Calculations on Pt15Zn4Sb (P4/mmm) with r2SCAN yield a reflectance (λ = 450 nm) of 61 %, a reflectance (λ = 550 nm) of 63 %, a reflectance (λ = 633 nm) of 63 % and a reflectance (λ = 650 nm) of 63 %.
Calculations on Ca3Ir2C (C2/c) with r2SCAN yield a ħω_p (intraband, unscreened) of 3.47 eV, a smallest eigenvalue of the unscreened plasma frequency tensor of 1.72 eV, a first (lowest) plasmon energy of 12.66 eV, a fraction of incident sunlight absorbed by an opaque specimen of 54 % and a hyperbolic spectral bandwidth Δ(ħω) of 0.31 eV.
With rev-vdW-DF2, we obtain for hexagonal Bi2Ge2Te5 (P-3m1) a theoretical smallest valence-to-conduction band separation at the same k-point of 0.53 eV.
Calculations on K2S2 (P63/mmc) with r2SCAN+rVV10 yield an electron effective mass of 0.74 m_0.
With r2SCAN, we obtain for CaCuF4 (I4/mcm) a specific heat at constant volume at 298 K of 0.712 J/g·K.
Calculations on FeRu3O6 (Cmmm) with r2SCAN+U yield a ħω_p (intraband, unscreened) of 3.14 eV, a smallest eigenvalue of the unscreened plasma frequency tensor of 2.30 eV, a first (lowest) plasmon energy of 2.30 eV, a transparency bandwidth above the plasmon resonance of 0.00 eV, a fraction of incident sunlight absorbed by an opaque specimen of 58 % and a T_vis of a 10 nm film of 64 %.
With r2SCAN, we obtain for La3Ir2Zn9 (Immm) a density of states at the Fermi level of 0.57 per eV per atom.
Calculations on Bi_Pb in PbZrO3 (Pbam) (4h position, fractional coordinates 0.19, 0.12, 0.5, optimal growth conditions for forming this defect) with r2SCAN with HSE06 band edges yield a defect formation energy ΔHD,q (q = +1, EF = EV) of -1.96 eV, a defect formation energy ΔHD,q (q = 0, EF = EV) of 1.29 eV, a defect formation energy ΔHD,q (q = -1, EF = EV) of 4.58 eV, a defect formation energy ΔHD,q (q = -2, EF = EV) of 8.04 eV and a defect formation energy ΔHD,q (q = -3, EF = EV) of 11.25 eV.
With PBEsol, we obtain for HfWO5 (Pm) (biaxially strained by +2% in the (001) plane) a harmonic mean of the directional hole effective masses of 2.329 m_0, an E(ε) − E(0) of 12.41 meV/atom and an average in-plane stress (tensile positive) of 7.935 GPa.
Calculations on a film of cubic SrCl2(111) on cubic CdS(111)A with r2SCAN+rVV10 with HSE06 band edges yield a VBO (SrCl2 relative to CdS) of -1.57 eV and a CBO (SrCl2 relative to CdS) of 2.97 eV.
Calculations on Ta5Si3 on Si(111) with r2SCAN yield a specific interfacial energy of 1.37 J/m².
Calculations on Ag_Sn in K2NiF4-type Ba2SnO4 (1 out of 5) with r2SCAN yield a length of lattice vector a of 4.175 Å, a c lattice constant of 13.21 Å, an average distance from the impurity site to the 6 nearest atoms of 2.102 Å and a ΔV_atom/V_atom of 0.055 %.
As measured, Cr3C2 (Pnma) has a = 5.533, b = 2.829, c = 11.472 Å (diffraction, on the paper's own axes). With B3LYP, we obtain for Cr3C2 (Pnma) a length of lattice vector a of 5.699 Å, a b-axis lattice constant of 2.808 Å and a c lattice constant of 11.810 Å.
With LDA, we obtain for Sn9Si7 (P3m1) (at 4 GPa) a density of electronic states g(E) within roughly 0.4 eV on either side of the Fermi level of 0.174 states/eV per atom.
With r2SCAN+rVV10 shifted to the HSE06 gap, we obtain for Cs2MoS4 (Pnma) a n(0) of 2.25, an electronic contribution to the dielectric constant of 5.07, a n at 589 nm of 2.51, a double refraction at long wavelengths of 0.018, an optical anisotropy Δn (589 nm) of 0.040 and an optical absorption edge at 1 μm⁻¹ (direct transitions only) of 2.63 eV.
With optB88-vdW, we obtain for LuGe (Cmcm) an E_f of -0.74 eV per atom.
Calculations on CsLa2CuTeSe3 (Cmcm) with r2SCAN+rVV10 yield a distance to the convex hull of 8 meV/atom, an E_coh of 4.75 eV per atom, a volumetric mass density of 5.52 g/cm³ and a formation energy with SOC of -1.752 eV per atom.
With r2SCAN+rVV10 shifted to the HSE06 gap, we obtain for Fr2PoBr2Cl4 (I4/mmm) a refractive index at 589 nm (E ⊥ c) of 2.03 and a refractive index along the c axis at 589 nm of 2.19.
Calculations on Bi3SbTe6 (R3m) with r2SCAN yield a volumetric mass density of 7.00 g/cm³, a ΔE vs. competing phases of 2 meV/atom and an E_coh of 2.54 eV per atom.
Calculations on Ta2Al5Ge5 (Cmcm) with r2SCAN yield a 5d-projected electron count per Ta site in the occupied bands of 4.3, an occupied Ta 5d band center relative to the Fermi level of -2.87 eV, a 3p-projected electron count per Al site in the occupied bands of 1.8, an occupied Al 3p band center relative to the Fermi level of -4.75 eV, a 4s-projected electron count per Ge site in the occupied bands of 1.3 and an occupied Ge 4s band center relative to the Fermi level of -8.84 eV.
With MS1, we obtain for Nb2TiSiC4 (P3m1) (under uniaxial strain of +2.4% in the [11-20] direction) an average volume per atom of 13.0 Å3/atom.
With r2SCAN, we obtain for LaRuIrP2 (I-4m2) an average imaginary part of the interband relative permittivity (800–2500 nm) of 18.
With r2SCAN, we obtain for HfRh3Ge2 (P63/mmc) a reflectance (λ = 450 nm) of 44 %, a reflectance (λ = 550 nm) of 44 %, a reflectance (λ = 633 nm) of 47 % and a reflectance (λ = 650 nm) of 48 %.
With r2SCAN with HSE06 band edges, we obtain for Mg_Zn in Mg4ZnO5 (C2/m) (in the growth regime where the defect forms most readily) (remark: Its formation energy is below zero at every Fermi level, so either the crystal takes up this defect in bulk, or a competing phase that would limit it isn't listed) a defect formation energy ΔHD,q (q = 0, EF = EV) of -0.28 eV.